Simulation summary

compound  symmetry  case  method  remark  result  lab value
K4MgZnSn2  C2/m  -  r2SCAN  -  net magnetization 0.00 Bohr magnetons per atom  -
In2TiCl6  Fm-3m  -  HSEsol  -  calculated minimum direct energy gap 2.53 eV; density 3.58 g cm⁻³; energy relative to competing phases 35 meV/atom  -
Ga-doped Ge with a doping level of 10^17.3 cm⁻³ and a growth temperature of 800 °C  -  -  VASP (PBEsol with hybrid band edges)  -  log₁₀(p/cm⁻³) 17.28; solid solubility as log10(atoms/cm³) 20.58; dopant supersaturation -1.26 eV  -
SrNpO4  R-3m  -  PBE  -  site magnetic moment (max.) 0.99 μ_B; μ_0M 0.14 T; magnitude of the spin polarisation of the Fermi-level density of states 100 %; ferromagnetic stabilization energy relative to the lowest competing magnetic order 0.0 meV per magnetic atom  -
NaNbSe2  P63/mmc  -  r2SCAN+rVV10, at 0 K, by one route  -  P_sp 0.0 μC/cm²  -
Hf3GeO8  I-42m  -  HSE06  -  calculated minimum direct energy gap 6.57 eV; density 9.44 g cm⁻³  -
(1 1 -1) CoIrCl6 surface  C2/c  non-spin-polarized  r2SCAN+rVV10  -  γ_surf 0.39 J/m²  -
Chevrel phase InMo6Se8  R-3  -  r2SCAN, for the best-conducting or the mean polarisation  above a zero of ε1 at 0.55 eV that is too damped to count  lowest plasmon energy ħω_p (highest-conductivity or averaged polarization) 21.56 eV  -
K3CuC4  Pbam  -  HSE06  -  calculated E_g 3.59 eV  -
h-scandium mononitride  P63/mmc  -  GW (G0W0 from PBE)  -  calculated E_g 1.44 eV  ScN (Fm-3m): band gap 0.9 eV
δ-AuSn  P63/mmc  +1.6% biaxial strain in the (11-20) plane  PET-MAD-S 1.6 (machine-learned potential)  -  mean atomic volume 23.2 Å3/atom  unstrained AuSn (P63/mmc): volume 22.35 Å³/atom (diffraction)
PbSnSeS  P4/mmm  -  LDA  -  mean atomic volume 25.2 Å3/atom  -
Al3GaN4  Pm-3m  -  PBEsol  -  mean atomic volume 8.6 Å3/atom  -
SrGa2SnO6  C2/m  -  HSE06  -  calculated E_g 4.87 eV  -
Ga-doped Si with a doping level of 10^19.45 cm⁻³ and a growth temperature of 1200 °C  -  -  VASP (PBEsol with hybrid band edges)  -  log₁₀(p/cm⁻³) 19.45; acceptor energy level 0.0431 eV; dopant supersaturation -0.309 eV  -
SrLaCu2O4  I4/mmm  -  PBE  -  density 6.38 g cm⁻³; cohesive energy 5.11 eV per atom; density of states at the Fermi level 0.15 per eV per atom  -
HfZr3O8  Pmm2  ε_biax = +3% in the (001) plane  HSE06@PBE  -  calculated E_g^dir 5.648 eV  -
TlInSnTe4  I222  -  HSE06  -  calculated minimum direct energy gap 1.43 eV  -
SrCaAg2P2  P-3m1  -  HSE06  -  calculated minimum direct energy gap 0.96 eV  -
BeCdSSe  P3m1  ε_biax = -2.25% in the (0001) plane  PBEsol  -  orientationally averaged effective hole mass (harmonic average) 0.307 mₑ; Hill shear modulus 27.74 GPa; E_VRH 73.54 GPa; elastic tensor component C11 96.60 GPa; elastic tensor component C12 48.67 GPa  -
UPt2In7  I4/mmm  -  r2SCAN  -  site magnetic moment (max.) 2.60 μ_B; μ_0M 0.00 T; magnitude of the spin polarisation of the Fermi-level density of states 0.0 %; ferromagnetic stabilization energy relative to the lowest competing magnetic order -32 meV per magnetic atom  -
Na3GdBr6  R-3  -  r2SCAN  the magnetic order is undecided  net magnetization 0.70 Bohr magnetons per atom  -
CaAgCd  Pnma  -  r2SCAN  -  net magnetization 0.00 Bohr magnetons per atom  -
RbCeAuSe3  Cmcm  -  HSE06  -  calculated E_g 1.38 eV  -
NaAuS2  Amm2  -  r2SCAN  -  formation energy from the elements -0.56 eV per atom  -
plattnerite (lead(IV) oxide)  -  -  r2SCAN  -  mean atomic volume 14.2 Å3/atom  volume 13.87 Å³/atom (diffraction)
Ca3B2N4  Pm-3m  -  r2SCAN  without LO-TO splitting  highest optical phonon frequency at Γ 1807 cm^-1  -
CsFeO2  Ima2  -  r2SCAN  -  net magnetization 0.00 Bohr magnetons per atom  -
VW3N4  P-6m2  -  PBEsol  -  mean atomic volume 9.7 Å3/atom  -
BP (boron phosphide)  P63/mmc  -  r2SCAN  -  DOS near E_F (about ±0.2 eV) 0.251 states/eV per atom; mean Fermi velocity ⟨v_F⟩ 11.23 10⁵ m/s  -
LiH2AsO4  Ama2  -  r2SCAN+rVV10  -  formation energy from the elements -1.46 eV per atom  -
Ca6PbBiO2  Fm-3m  -  r2SCAN  -  density 5.05 g cm⁻³; energy relative to competing phases 67 meV/atom; cohesive energy 4.07 eV per atom; density of states at the Fermi level 0.32 per eV per atom  -